At the r2SCAN+rVV10 level, K3Ce2PuTe6 in C2/m shows a Js of 0.18 T.
At the r2SCAN meta-GGA level, Ag2MgAlS4 in I-4 shows a Js of 0.062 T and a spin polarization at the Fermi level of -33 %.
According to r2SCAN meta-GGA, hexagonal Y2Fe17 in P63/mmc has a Js of 1.91 T and a spin polarization at the Fermi level of -50 %. Experimentally, Y2Fe17 (P63/mmc) has a saturation magnetisation of 0.6 T (Th2Ni17 type, 298 K, spontaneous polarisation Js).
According to r2SCAN meta-GGA, perovskite YTiO3 in Pnma has a Js of 0.20 T. When it is measured, the saturation moment per atom is 0.168 μB (orthorhombic GdFeO3-type perovskite, single crystal, 5 K, SQUID magnetometry).
At the r2SCAN meta-GGA level, MoNi4Ru in Cmcm shows a Js of 0.085 T and a spin polarization at the Fermi level of 23 %.
According to r2SCAN+rVV10, CaPaUS6 in P-31c has a Js of 0.049 T.
According to r2SCAN+rVV10, C24H26CuO4 in P-1 has a Js of 0.024 T.
According to r2SCAN meta-GGA, Fe3Co5 in Cmmm has a Js of 2.35 T and a spin polarization at the Fermi level of -58 %.
At the r2SCAN meta-GGA level, Cr2MnCo in F-43m shows a Js of 0.95 T and a spin polarization at the Fermi level of 87 %.
According to r2SCAN meta-GGA, Ti5V8 in R-3m has a Js of 0.22 T and a spin polarization at the Fermi level of -27 %.
According to r2SCAN+rVV10, CuNiMnTe3 in P21/m has a Js of 0.23 T and a spin polarization at the Fermi level of 37 %.
According to r2SCAN+rVV10, KCdPuCl6 in P-31c has a Js of 0.21 T.